When Rb<sub>2</sub>KSc(BO<sub>3</sub>)<sub>2</sub> (No. 164) is calculated with HSE, the calculated least direct gap is 4.78 eV, the density is 3.64 g/cm³ and the energy above competing phases is 18 meV/atom.
When La<sub>3</sub>MgO (No. 221) is calculated with r²SCAN, the volume is 26.9 Å³/atom.
We ran WC on zinc-blende BP (F-43m) (+3% biaxial strain in the (001) plane, other dimensions held) and found that its calculated smallest direct gap is 2.998 eV. As measured, BP (F-43m) has a smallest direct gap of 4.25 eV (film, photo- and electroreflectance).
When CaCr2O4 (Cmcm) (double counting: following, kelvin: 600) is calculated with PBEsol+DMFT at 600 K, paramagnetic, the gap of the paramagnet by DMFT is 2.6 eV, the paramagnet's largest lasting local moment along one axis by DMFT is 2.9 μB and the largest instantaneous local moment along one axis by DMFT is 3.05 μB.
We ran vdW-DF-cx on TeI (No. 164) and found that its density is 5.58 g/cm³. In experiments on TeI (β, C2/m), the density is 5.56 g/cm³ (single crystal, X-ray density, X-ray diffraction).
When MnCr<sub>2</sub>WO<sub>8</sub> (No. 44) is calculated with r²SCAN+U, the density is 6.43 g/cm³ and the energy above competing phases is 22 meV/atom.
We ran r²SCAN on Gd<sub>3</sub>BSb (No. 221) and found that its density is 7.81 g/cm³, its cohesive energy is 4.74 eV/atom and its states at Fermi level is 0.40 per eV per atom.
When Na2Sb(AsF6)F6 (R-3) is calculated with r²SCAN, the static dielectric constant is 3.6.